Computed values

With r2SCAN, we obtain for a Va$_{\mathrm{Ca}}^{0}$ center in AgCa (Cmcm, #63) (at the Ca-rich extreme) an unrelaxed E$_{form}$ of 2.05 eV and a change in total magnetization of 0.0 μB. Calculations on Al$_{2}$GeTi$_{6}$ (P$\bar{6}$2m, #189) with r2SCAN yield an average Bader volume of Ti of 13.5 Å3, an average Bader volume of Al of 23.2 Å3 and an average Bader volume of Ge of 23.3 Å3. With r²SCAN+U, we obtain for Cl$_{6}$KMgU (P$\bar{3}$1c, #163) a volume per atom of 30.7 Å³ per atom. With r2SCAN, we obtain for BaBe$_{2}$Cs$_{2}$F$_{8}$ (R$\bar{3}$m, #166) a V$_{zz}$(Cs) of -1.13 ×10²¹ V/m², a cesium electric field gradient (EFG) asymmetry parameter of 0.00, a magnitude of e²qQ/h at the Cs site of 0.094 MHz, a highest pure quadrupole resonance frequency of cesium of 0.020 MHz, a V$_{zz}$(Ba) of -13.5 ×10²¹ V/m² and a barium electric field gradient (EFG) asymmetry parameter of 0.00. Calculations on Fe$_{2}$NiSe$_{4}$ (C2/m, #12) ((001)-plane biaxial strain: -0.75%) with r2SCAN yield a lattice constant a of 12.86 Å, a b of 3.479 Å and an out-of-plane strain ε$_{⊥}$ for the (001) orientation of 0.379 %. Experimentally, Fe2NiSe4 (C2/m) has b = 3.54 Å (X-ray diffraction, on the paper's own axes). With HSE06, we obtain for a configurationally random alloy of La$_{0.375}$Ca$_{0.625}$VO$_{3}$ (Pnma, #62) a calculated E$_{g}$ of 1.25 eV. Calculations on PtGe2 (Fm-3m) with SCAN yield a formation energy from the elements of -0.49 eV per atom. Calculations on Be$_{2}$CdSe$_{3}$ (Cc, #9) with HSE06 yield a calculated direct band gap of 3.34 eV, a D$_{calc}$ of 5.00 g cm⁻³ and an energy relative to the most stable decomposition products of 52 meV/atom. With HSE06, we obtain for Mn substituting for Si in orthorhombic BeSiN2 (Pna21) (1 in 8) a lattice constant a of 5.020 Å, a b of 5.736 Å, a cell length c of 4.654 Å, an average of the 4 shortest interatomic distances from the doping site of 1.843 Å and a per-atom volume change ΔV/V$_{0}$ of 1.141 %. With r²SCAN+rVV10, we obtain for Ga(010) on B2O3(01−11) (trigonal boria structure) (remark: this method failed a lab check: a work of adhesion's change between two substrates) an interfacial work of separation of 0.22 J/m^2, an adhesion work (no more than twice the surface energy of the metal) of 0.22 J/m^2 and a wetting angle θ of 146 °. Calculations on Ca$_{5}$Sb$_{2}$ (C2/c, #15) with r²SCAN+rVV10 yield a V$_{zz}$(Sb) of 6.74 ×10²¹ V/m², an antimony electric field gradient (EFG) asymmetry parameter of 0.72, a magnitude of e²qQ/h at the Sb site of 88.5 MHz and a highest pure quadrupole resonance frequency of antimony of 24.5 MHz. Calculations on Mg$_{4}$Rh$_{7}$Sb$_{6}$ (Im$\bar{3}$m, #229) with r²SCAN+rVV10 yield a net spin moment of 0.00 μ_B/atom. With r²SCAN+D4, we obtain for rock-salt CaO an ε$_{s}$ of 13.8. In the lab, CaO (Fm-3m) shows a static permittivity of 12 (NaCl type). Calculations on F on S's site in MoSeS (P-3m1) with HSE06 yield a charge-state transition level (0/1+) referenced to the VBM of 0.42 eV and a charge-state transition level (0/1+) under the CBM of 0.88 eV. Calculations on Ba$_{2}$HgS$_{5}$ (Pnma, #62) with r²SCAN0 yield a calculated direct band gap of 3.60 eV. With r2SCAN, we obtain for PdPt$_{4}$Sb$_{2}$ (P4/mmm, #123) a density of states at the Fermi level with spin-orbit coupling of 0.47 per eV per atom. With r²SCAN+rVV10, we obtain for As$_{2}$BaLi (Pnma, #62) a closest Li–As contact distance of 2.53 Å, a NN As–As separation of 2.62 Å and a closest Ba–As contact distance of 3.26 Å. Calculations on BaLuHO2 (P3221) with r²SCAN shifted to the HSE06 gap yield a direct absorption onset at α = 1 μm⁻¹ of 5.40 eV, a calculated offset of the absorption onset above the band gap of 0.15 eV, a direct absorption onset at α = 10 μm⁻¹ of 5.41 eV, a direct optical absorption coefficient α at λ = 589 nm of 0.00 per μm and a limiting efficiency of a 0.5-micrometre-thick solar cell based on the direct absorption spectrum of 0.0 %. Calculations on Sb$_{3}$Se$_{2}$ (R$\bar{3}$m, #166) (under biaxial strain of -3.6% in the (0001) plane, other dimensions fixed) with HSE06 yield a frequency of the lowest Γ-point optical mode (negative values denote imaginary frequencies) of 42.78 cm^-1. Calculations on La$_{2}$NSnSr (P4/mmm, #123) with r²SCAN+rVV10 yield a closest La–N contact distance of 2.54 Å, a closest Sr–N contact distance of 2.60 Å and a closest Sr–Sn contact distance of 3.59 Å. With r2SCAN, we obtain for HInS$_{2}$ (Pmn2$_{1}$, #31) an electron DOS effective mass of 0.21 m0, an effective DOS N$_{c}$ (T = 300 K) of 2.5e+18 cm^-3, a ΔE to next CB of 2.16 eV, a hole eff. mass of 1.4 m0, a valence band DOS mass of 2.2 m0 and an effective valence band density of states (300 K) of 8.2e+19 cm^-3. Calculations on CuHfPdRh (Pmmm, #47) with r2SCAN yield a CIELAB lightness L* of 82, an a* of -2, a b* value of -2 and a C* of 3. Calculations on Mo$_{3}$Si$_{4}$Tb$_{2}$ (P2$_{1}$/c, #14) with PET-OMat-S (machine-learned potential) yield a volume per atom of 16.9 Å³ per atom. Calculations on RuSi$_{2}$TiY (I$\bar{4}$m2, #119) with r2SCAN yield a Drude plasma frequency of 2.94 eV, a Fermi-surface rms average of v$_{F}$ of 4.27 ×10⁵ m/s, a product of electrical resistivity ρ and carrier mean free path λ of 25.8 ×10⁻¹⁶ Ω m², an ω$_{p}$,min of 2.36 eV, a highest plasma frequency ω$_{p}$ in any direction of 3.20 eV and a resistivity scaling figure of merit ρλ for the best axis of 22.0 ×10⁻¹⁶ Ω m². Calculations on BrSeTe$_{3}$W (P$\bar{1}$, #2) with r²SCAN+rVV10 yield a V$_{zz}$(W) of 6.40 ×10²¹ V/m², a tungsten electric field gradient (EFG) asymmetry parameter of 0.81, a V$_{zz}$(Se) of 11.9 ×10²¹ V/m², a selenium electric field gradient (EFG) asymmetry parameter of 0.11, a V$_{zz}$(Br) of 27.3 ×10²¹ V/m² and a bromine electric field gradient (EFG) asymmetry parameter of 0.40. With r²SCAN+rVV10, we obtain for RbTmSnBr6 (P312) a per-atom electron population of the occupied Rb(4p) states of 6.0, a mean energy of the filled rubidium 4p states measured from the valence band edge of -9.88 eV, a per-atom electron population of the occupied Tm(5d) states of 1.7, a per-atom electron population of the occupied Sn(5s) states of 2.0, a mean energy of the filled tin 5s states measured from the valence band edge of -4.65 eV and a per-atom electron population of the occupied Sn(5p) states of 1.4. Calculations on Br$_{6}$MgRb$_{4}$ (R$\bar{3}$c, #167) with r²SCAN+rVV10 yield a net spin moment of 0.00 μ_B/atom. Calculations on HgRb$_{2}$SnTe$_{4}$ (I$\bar{4}$2m, #121) with r²SCAN+rVV10 yield an aa component of the lattice thermal conductivity tensor at 300 K (BTE with r2SCAN force constants) of 0.53 W/(m K), a component of the lattice thermal conductivity tensor along b at 300 K (DFT-r2SCAN, BTE) of 0.53 W/(m K), a c-axis lattice thermal conductivity at 300 K from the Boltzmann transport equation with r2SCAN of 0.95 W/(m K), a phonon MFP at 50% of cumulative κ$_{L}$ at 300 K from the Boltzmann transport equation with r2SCAN of 14.7 nm, an isotopically pure average lattice thermal conductivity at 300 K (r2SCAN, BTE) of 0.68 W/(m K) and a fractional four-phonon contribution to the inverse lifetime of heat-carrying phonons at 300 K from Boltzmann transport theory at the r2SCAN level of 12.1 %. With r²SCAN+U, we obtain for Co$_{3}$O$_{8}$Te (P6$_{3}$mc, #186) an in-plane (ab) hole effective mass of 2.1 m0 and a hole mass parallel to the c-axis of 17 m0. Calculations on mobile electrons in Cu$_{2}$Se$_{2}$SnTe$_{2}$Zn (C2, #5) with HSE06 with spin–orbit coupling yield a thermopower at 300 K for a doping level of 1e+18 cm⁻³ of -265 uV/K, a thermopower at 300 K for a doping level of 1e+19 cm⁻³ of -150 uV/K and a thermopower at 300 K for a doping level of 1e+20 cm⁻³ of -60 uV/K. Calculations on I4$_{1}$md TaAs(101) deposited on I4$_{1}$/amd ScPO$_{4}$(100) with r²SCAN+rVV10 (remark: this method failed a lab check: work of separation) yield an interfacial work of separation of 1.19 J/m^2. Calculations on amorphous Si44Ge22S34 with r²SCAN+rVV10 (remark: a learned potential made the glass) yield a material density of 2.90 g cm⁻³.